Computed values

Compound & Symmetry & Case & Theory & Result & measured \\
\hline
WCrP$_2$ (tungsten chromium phosphide) & No. 194 & - & GGA-PBEsol & volume per atom 13.2 Å^3/atom & - \\
beta-plumbous oxide & No. 57 & - & r²SCAN & total magnetic moment per atom 0.00 μB/atom & - \\
lead chloride hydroxide & No. 186 & - & r²SCAN+rVV10 & volume per atom 18.4 Å^3/atom & Pb(OH)Cl (C2/m): volume 17.49 Å³/atom (diffraction) \\
Ba$_2$NiRhO$_6$ (barium nickel rhodium oxide) & No. 186 & - & r²SCAN+U & formation energy -1.91 eV per atom & - \\
SrAl$_2$ThO$_6$ (strontium aluminum thorium oxide) & No. 155 & - & r²SCAN & D$_{calc}$ 7.26 g/cm^3; cohesion energy 6.73 eV per atom & - \\
CsLiCdS2 & I-4m2 & - & r²SCAN & D$_{calc}$ 4.05 g/cm^3; signed distance to the hull of all other phases (positive above) -35 meV/atom; cohesion energy 3.11 eV per atom & - \\
Ru2GeHf & P4/mmm & - & GGA-PBEsol & ρ$_{0λ}$ within the basal plane 20.80 10⁻¹⁶ Ω m²; ρ$_0$ × λ (∥ c) 63.56 10⁻¹⁶ Ω m²; Poisson's ratio (Voigt–Reuss–Hill average) 0.346; isotropic aggregate V$_P$ 5.110 km s⁻¹; speed of sound (shear waves, polycrystal) 2.477 km s⁻¹; Debye characteristic temperature from elastic data 336.0 K & - \\
MgTiO3 & C2/m & (001) surface, 19.1 Å film & GGA-PBEsol & surface electron affinity χ 3.63 eV & - \\